DFT results

- B2 NiGa (Pm-3m): LDA volume 11 Å³ per atom; vs observed: volume 12.09 Å³/atom (diffraction)